DFT results

La₂CoMnO₆ (space group P2₁/c) / r2SCAN+U / magnetisation μ0M: 0.59 T [expt.: saturation moment per atom 0.568 μB (powder, 5 K, vibrating-sample magnetometry at 5 T)]
BeCdGe₂As₄ (space group I4̄) / r²SCAN / electron polaron coupling constant α: 0.088 / polaron binding energy for electrons: 2.8 meV / electron polaron effective mass: 0.22 mₑ / Fröhlich polaron coupling constant for holes: 0.101 / h⁺ polaron binding energy: 3.2 meV / polaron mass for holes: 0.27 mₑ